Computed values

We ran PBEsol on Nb3Fe2Ni (space group I4/mmm) (on the lattice of Hf3Fe2Ni) and found that its net magnetic moment μ is 0.3 μB per atom. We ran r2SCAN+U+rVV10 on TlCoSbCl6 (space group P312) and found that its net magnetic moment μ is 0.3 μB per atom. We ran AM05 on Li2GaMnSe4 (space group P2/m) (spins ferromagnetic) and found that its net magnetic moment μ is 0.5 μB per atom. We ran r2SCAN+U on RbKNp2Cl8 (space group P-1) and found that its net magnetic moment μ is 0.7 μB per atom. When LaMn2Si2 (space group I4/mmm) is calculated with r²SCAN, the net magnetic moment μ is 0.0 μB per atom. Measurements on it find a net moment of 0.688 μB/atom (give or take 0.08, the ferromagnetic component of a canted order, at 3 K, by neutron diffraction, on a powder). When Cs3InSb2 (space group C2/m) is calculated with r²SCAN, the net magnetic moment μ is 0.0 μB per atom. When Sc2RuCd (space group Pm-3m) is calculated with r2SCAN+rVV10, the net magnetic moment μ is 0.0 μB per atom. When LiMg6 (space group P63/m) is calculated with r²SCAN, the net magnetic moment μ is 0.0 μB per atom.